Simulation summary

crystal & symmetry & case & method & result & lab value \\
\hline
γ-Ag$_{10}$Te$_4$Br$_3$ & - & - & r2SCAN, quasi-harmonic to first order, at constant pressure, with the electrons' part, if any & C$_P$ (r²SCAN, T = 300 K) 437 J/(mol K) & - \\
cubic Mg$_2$Ge & - & - & PET-OMAD-S (machine-learned potential) & linear CTE α$_{avg}$ (300 K) 20.56 ppm/°C; Gruneisen gamma at 300 K 1.674; heat capacity at constant pressure (300 K) 71.79 J/(mol K); 298.15 K entropy 91.74 J/(mol K) & linear thermal expansion coefficient 15 10⁻⁶/K (300 K), Grüneisen parameter 1.38 (high-temperature value, thermal expansion), heat capacity 69.62 J/(mol K) (300 K), standard entropy 20.67 cal/(mol K) (298 K) \\
TaRuN & P4/nmm & - & PBEsol & lowest zone-center optical phonon frequency (negative if imaginary) 69.87 cm-1; linear CTE α$_{avg}$ (300 K) 6.705 ppm/°C; Gruneisen gamma at 300 K 2.153; heat capacity at constant pressure (300 K) 64.02 J/(mol K); 298.15 K entropy 81.03 J/(mol K) & - \\
NaNi2BeAs & P4/nmm & - & PET-OMat, harmonic (on a structure that the potential relaxed and DFT didn't) & upper-to-lower edge frequency ratio of the lowest phonon band gap (machine-learning potential, 1 if no gap) 1.54; E$_{ZP}$ (ML potential) 42.2 meV per atom; MLIP vibrational entropy S$_{vib}$ at 298 K 138.5 J/(mol K); MLIP harmonic C$_V$(298 K) 111.0 J/(mol K) & - \\
Al(OH)$_3$ & R3c & - & r2SCAN+D4, harmonic & ratio of the frequencies just above and just below the lowest phonon gap in r2SCAN (1 for a gapless spectrum) 1.17; zero-point energy (ZPE) calculated with r2SCAN 186.4 meV per atom; entropy of lattice vibrations at 298 K at the r2SCAN level 66.5 J/(mol K); molar heat capacity at constant volume at 298 K (harmonic, r²SCAN) 86.8 J/(mol K) & Al(OH)3 (gibbsite (hydrargillite), P21/c): heat capacity 93.03 J/(mol K) (298 K); Al(OH)3 (gibbsite, P21/c): standard entropy 68.4 J/(mol K) (298 K) \\
Co$_3$NiSi$_8$ & Pm-3m & - & PET-OMAD-S (machine-learned potential) & linear CTE α$_{avg}$ (300 K) 8.094 ppm/°C; Gruneisen gamma at 300 K 1.605; heat capacity at constant pressure (300 K) 254.3 J/(mol K); 298.15 K entropy 233.0 J/(mol K) & - \\
La$_3$Al & Pm-3m & - & r2SCAN, harmonic & ratio of the frequencies just above and just below the lowest phonon gap in r2SCAN (1 for a gapless spectrum) 1.38; zero-point energy (ZPE) calculated with r2SCAN 16.0 meV per atom; entropy of lattice vibrations at 298 K at the r2SCAN level 206.0 J/(mol K); molar heat capacity at constant volume at 298 K (harmonic, r²SCAN) 98.0 J/(mol K) & - \\
TlBr & P6$_3$/mmc & temperature: 300 & PET-OMAD, anharmonic (SCPH), at 300 K (on a structure that the potential relaxed and DFT didn't) & mean atomic volume at 300 K by SCPH with a machine-learned force field (MLFF) 36.36 Å3/atom; lattice vibrational entropy at T = 300 K (SCPH, ML force field) 123.0 J/(mol K) & TlBr (Pm-3m): volume 31.52 Å³/atom (diffraction), standard entropy 28.6 cal/(mol K) (298.15 K) \\
beta′-AuZn & - & - & PBEsol, harmonic & PBEsol first phonon gap edge ratio (upper/lower, 1 if gapless) 1.27; ZPE (PBEsol) 19.0 meV per atom; vibrational contribution to the entropy at T = 298 K from DFT-PBEsol 94.4 J/(mol K); constant-volume heat capacity at 298 K (PBEsol, harmonic approximation) 48.6 J/(mol K) & heat capacity 52.6 J/(mol K) (298 K) \\
TbRu2P2 & I4/mmm & - & PBEsol, quasi-harmonic to first order, at constant pressure, with the electrons' part, if any & heat capacity at constant pressure at 300 K by PBEsol 114.0 J/(mol K) & - \\
TlSe-type TlInTe2 & I4/mcm & - & PET-OMAD-S (machine-learned potential) & lowest zone-center optical phonon frequency (negative if imaginary) 22.23 cm-1; linear CTE α$_{avg}$ (300 K) 29.47 ppm/°C; CTE perpendicular to c at 300 K 32.85 ppm/°C; linear thermal expansion coefficient parallel to the c axis at 300 K 22.71 ppm/°C; Gruneisen gamma at 300 K 1.589; heat capacity at constant pressure (300 K) 102.28 J/(mol K) & - \\
Cd$_2$TiSnO$_6$ & R3 & - & PET-OMAD-S (machine-learned potential) & linear CTE α$_{avg}$ (300 K) 9.156 ppm/°C; Gruneisen gamma at 300 K 1.461; heat capacity at constant pressure (300 K) 202.9 J/(mol K); 298.15 K entropy 220.5 J/(mol K) & - \\
GeSi2 & P3m1 & - & PBEsol & lowest zone-center optical phonon frequency (negative if imaginary) 72.70 cm-1; linear CTE α$_{avg}$ (300 K) 3.341 ppm/°C; CTE perpendicular to c at 300 K 3.226 ppm/°C; linear thermal expansion coefficient parallel to the c axis at 300 K 3.570 ppm/°C; Gruneisen gamma at 300 K 0.510; heat capacity at constant pressure (300 K) 63.18 J/(mol K) & - \\
OsBeGe & I4mm & element: Ge & a learned potential, harmonic, on a structure that the potential relaxed and DFT didn't & upper-to-lower edge frequency ratio of the lowest phonon band gap (machine-learning potential, 1 if no gap) 1.32; E$_{ZP}$ (ML potential) 50.3 meV per atom; MLIP vibrational entropy S$_{vib}$ at 298 K 70.5 J/(mol K); centroid of the Ge partial VDOS from a machine-learned force field (MLFF) 215 cm-1; rms displacement of Ge along one axis at 298 K from a machine-learned potential 0.056 angstrom & - \\
LiBa$_2$Cd & Fm-3m & - & r2SCAN, harmonic & ratio of the frequencies just above and just below the lowest phonon gap in r2SCAN (1 for a gapless spectrum) 2.69; zero-point energy (ZPE) calculated with r2SCAN 16.9 meV per atom; entropy of lattice vibrations at 298 K at the r2SCAN level 206.8 J/(mol K); molar heat capacity at constant volume at 298 K (harmonic, r²SCAN) 97.2 J/(mol K) & - \\
padmaite (PdBiSe) & - & - & PBEsol & lowest zone-center optical phonon frequency (negative if imaginary) 50.93 cm-1; linear CTE α$_{avg}$ (300 K) 9.483 ppm/°C; Gruneisen gamma at 300 K 1.477; heat capacity at constant pressure (300 K) 74.22 J/(mol K); 298.15 K entropy 124.32 J/(mol K) & - \\